DFT results

BiCaBr2 (P-3m1) by HSE => computed least direct gap 0.81 eV
CuAgF4 (P21/c) by HSE => computed least direct gap 2.79 eV
EuB2O3F2 (P321) by HSE06+D3 => computed least direct gap 5.30 eV, density 5.62 g/cm³
Th3N4 (R-3m) by HSE => computed least direct gap 2.86 eV
BeCuF4 (Pnma) by HSE => computed least direct gap 4.49 eV
vacancy-ordered double perovskite Rb2TeCl6 (Fm-3m) by HSE => computed least direct gap 3.47 eV
HgAg2I4 (I-4) by r²SCAN => computed least direct gap 1.59 eV [measured: HgAg2I4 (I-4): band gap = 2.45 eV (nanostructure, diffuse reflectance)]
Ga2TeS2 (I41md) by HSE => computed least direct gap 3.17 eV
KYCO3F2 (Pm) by BEEF-vdW => computed least direct gap 5.44 eV
half-Heusler ZrIrAs (F-43m) by HSE => computed least direct gap 1.13 eV
ZnCsSb2 (P21/c) by r²SCAN => computed least direct gap 1.02 eV
GdSeO3Cl (Pnma) by r²SCAN => computed least direct gap 4.56 eV
La2PoI4 (C2/m) by r²SCAN => computed least direct gap 1.55 eV
ZnTi2SnO6 (P-3) by HSE => computed least direct gap 3.34 eV, computed band gap with spin-orbit coupling 2.83 eV
Be2BO3F (R-3c) by r²SCAN => computed least direct gap 6.88 eV
GeICl (P3m1) by HSE => computed least direct gap 3.17 eV
KCaLuCN2F4 (Pnma) by HSE => computed least direct gap 5.51 eV
CuLuSrSe3 (Cmcm) by HSE => computed least direct gap 2.18 eV
ordered Cs0.5Li1.5Te (P4/nmm) by HSE => computed least direct gap 3.06 eV
MgCaP2Se6 (R3) by r2SCAN+rVV10 => computed least direct gap 2.48 eV
SnKCsClF3 (Pnma) by HSE => computed least direct gap 3.71 eV
K3Br2Cl (I4/mmm) by HSE => computed least direct gap 5.76 eV
PdBaS2 (Cmcm) by HSE => computed least direct gap 1.16 eV
AlLaTeO6 (P312) by HSE => computed least direct gap 5.90 eV, density 5.58 g/cm³, energy above competing phases -37 meV/atom
Mg2RhH5 (I4mm) by HSE => computed least direct gap 2.69 eV
CaOHBr (P63mc) by HSE => computed least direct gap 5.80 eV
Na2Ca3AuSb3 (Amm2) by HSE => computed least direct gap 1.00 eV, density 4.93 g/cm³
In2ZnRbP3 (Ama2) by HSE => computed least direct gap 1.19 eV
MoCs3N3 (C2/m) by HSE => computed least direct gap 2.24 eV
zinc-blende GaSb by HSE => computed least direct gap 0.77 eV [measured: band gap = 0.7 eV (zincblende, 300 K)]
BiSCl (Pnma) by HSE => computed least direct gap 2.62 eV [measured: band gap = 1.89 eV (experimental value quoted from Springer Materials)]
BSe (R-3m) by HSE => computed least direct gap 3.94 eV